r²SCAN+rVV10 predicts that K2Te5 (Cmcm) has a formation enthalpy of -0.62 eV per atom. DFT-r2SCAN predicts that cubic PuB6 (plutonium boride) (No. 221) has a formation enthalpy of -0.51 eV per atom. DFT-r2SCAN predicts that La3Y4Th4 (I4/mmm) has a formation enthalpy of 0.04 eV per atom. DFT-PBE predicts that PrLuO3 perovskite has a formation enthalpy of -3.37 eV per atom. r²SCAN+rVV10 gives monoclinic RbNaSiO3 (No. 4) a formation enthalpy of -2.55 eV per atom. rev-vdW-DF2 predicts that trigonal Y2MgCBr4 (No. 164) has a formation enthalpy of -1.45 eV per atom. DFT-PBE gives monoclinic Ag2Bi6Te5S5 (No. 6) a formation enthalpy of -0.25 eV per atom. DFT-PBEsol predicts that monoclinic ordered Mg0.5Zn0.5Se (No. 8) has a formation enthalpy of -0.92 eV per atom. vdW-DF-cx predicts that laurite (RuS2) (remark: doubtful: it includes the strain energy of another functional's geometry) has a formation enthalpy of -0.85 eV per atom. As measured, it has a formation enthalpy of -205.9 kJ/mol (298 K). optB86b-vdW gives PdPtI4 (C2/c) a formation enthalpy of -0.13 eV per atom. DFT-r2SCAN gives tetragonal Ti4CoBi2 intermetallic (No. 140) a formation enthalpy of -0.33 eV per atom. DFT-r2SCAN gives orthorhombic CdCoVO4 (cadmium cobalt vanadium oxide) (No. 74) a formation enthalpy of -1.80 eV per atom. DFT-PBE gives LiMnVF6 (P312) a formation enthalpy of -2.68 eV per atom. DFT-r2SCAN gives HoGaAl (P-6m2) a formation enthalpy of -0.64 eV per atom. DFT-r2SCAN gives trigonal Na2HfF6 (sodium hafnium fluoride) (No. 150) a formation enthalpy of -3.64 eV per atom. r²SCAN+rVV10 predicts that orthorhombic Rb5S2Cl (No. 62) has a formation enthalpy of -1.43 eV per atom.